Simulation summary

With r²SCAN+rVV10, we obtain for La2Rh2Cl in P-6m2 a D_calc of 6.76 g cm⁻³, an energy above the convex hull of competing phases of 104 meV/atom, a cohesive energy (E_coh) of 5.50 eV per atom and a DOS(E_F) of 0.55 per eV per atom.

Calculations on gersdorffite (NiAsS) in P2_13, cubic with DFT (PBEsol) yield a ΔE_f of -0.4 eV per atom.

Calculations on PtNa2O2 in Immm, orthorhombic with r²SCAN+rVV10 yield a volume of 13 Å³/atom. In experiments on it, the volume is 13.71 Å³/atom (diffraction).

With PBE+D3(BJ), we obtain for WMoSe4 in P-6m2 a static relative permittivity of 14.

With DFT (PBE), we obtain for LiSrBiTe in I4/mmm (wavelength: 633, thickness: 10) a minimum principal-axis plasma energy ħω_p,min of 0.17 eV, a transparency bandwidth above the lowest plasmon energy of 0.00 eV, a reflectance (633 nm) of 37 %, a localised surface plasmon Q factor (−ε_1/ε_2) for 633 nm light of 0.00, a CIE L* of 53 and a color coordinate a* of 16.

With DFT (r2SCAN), we obtain for UNaF6 in Fm-3m, cubic a ΔE_f of -3.7 eV per atom.

With hybrid DFT (HSE06), we obtain for SrGeB2O6 in P1, triclinic a theoretical band-gap energy of 6.4 eV.

Calculations on CaLiP in Pnma, orthorhombic with r²SCAN+rVV10 yield an electron large-polaron effective mass of 0.613 m_e, a dimensionless Fröhlich parameter α (electrons) of 1.12, a Fröhlich polaron binding energy for electrons of 46.3 meV, a dimensionless Fröhlich parameter α (holes) of 0.94, a binding energy of the large hole polaron of 39.0 meV and a mode-averaged longitudinal polar-optical phonon energy of 41 meV.

Calculations on ZnCdSe2 in R3m, rhombohedral with DFT (PBEsol) yield a Hill shear modulus of 20.24 GPa, an isotropic Young's modulus in the Voigt–Reuss–Hill (VRH) scheme of 54.28 GPa, an elastic tensor component C11 of 86.45 GPa, an elastic tensor component C12 of 41.25 GPa and an elastic tensor component C13 of 38.97 GPa.

With DFT (r2SCAN), we obtain for WNbLiO6 in P3, trigonal a ΔE_f of -2.6 eV per atom.

With DFT (r2SCAN), we obtain for GaNaCs2F6 in P-3m1, trigonal a net magnetic moment μ of 0.0 μB/atom.

With PBE+D3(BJ), we obtain for AlBAs2 in P-4m2 an orientationally averaged effective hole mass (harmonic average) of 0.223 m_e.